r2SCAN meta-GGA run on orthorhombic SrRuO3 finished: volumetric expansion from zero-point vibrations relative to the static lattice = 0.75 % of volume, mean atomic volume Vat (T = 300 K) = 12.28 Å^3/atom, ρ(300 K) = 6.40 g/cm^3, bulk modulus K0 in the static approximation = 189 GPa, volumetric elastic modulus at 0 K = 184 GPa, volumetric elastic modulus at 300 K = 181 GPa; vs experiment: volume 12.08 Å³/atom (diffraction), density 6518 kg/m³ (orthorhombic perovskite), bulk modulus 192 GPa (orthorhombic perovskite, powder, 300 K, high-pressure XRD equation of state)
r²SCAN+rVV10 run on La3Se4 (space group I-43d) finished: volumetric expansion from zero-point vibrations relative to the static lattice = 0.36 % of volume, mean atomic volume Vat (T = 300 K) = 26.92 Å^3/atom, ρ(300 K) = 6.46 g/cm^3, bulk modulus K0 in the static approximation = 70 GPa, volumetric elastic modulus at 0 K = 69 GPa, volumetric elastic modulus at 300 K = 66 GPa; vs experiment: volume 26.45 Å³/atom (diffraction)